Ca₂PuTiN₄ (space group P2/m, No. 10) was studied in DFT (r2SCAN), where its E_f equals -1.47 eV atom⁻¹.
Within DFT (r2SCAN), Sc₆Pd₅Sn (space group Cmmm, No. 65) is found to have an electronic density of states at the Fermi level N(EF) of 0.63 per eV per atom.
Within DFT (r2SCAN), La₈RuAl₂ (space group C2/m, No. 12) is found to have a color coordinate L* of 82, a redness (a*) of 0.00, a CIE b* of -1 and a chroma (C*ab) of 1.
In the lab, KNbO3 (P4mm) shows a volume of 12.98 Å³/atom (diffraction). Within PET-MAD-S 1.6 (machine-learned potential), rhombohedral perovskite KNbO₃ is found to have an atomic volume of 13.1 Å³/atom.
Cr₂TaNbC₄ (space group Cmmm, No. 65) was studied in HISS (remark: doubtful: it includes the strain energy of another functional's geometry), where its energy relative to the P2/m ordering equals 5.348 meV per atom.
Mg₄Nb₂O₉(0001) with a PbSe(111) overlayer was studied in r²SCAN+rVV10 with HSE06 band edges, where its ΔEv (PbSe relative to Mg₄Nb₂O₉) equals 3.64 eV.
Within DFT (r2SCAN), SrCoIrGe₂ (space group I4̄m2, No. 119) is found to have a mean net atomic charge of Sr from Bader analysis of 1.39 e, a mean net atomic charge of Co from Bader analysis of -0.04 e, a mean net atomic charge of Ir from Bader analysis of -1.03 e and a mean net atomic charge of Ge from Bader analysis of -0.16 e.
Within DFT (r2SCAN), Y2AuIn8 (space group P4/mmm) is found to have an electronic density of states at the Fermi level N(EF) of 0.38 per eV per atom.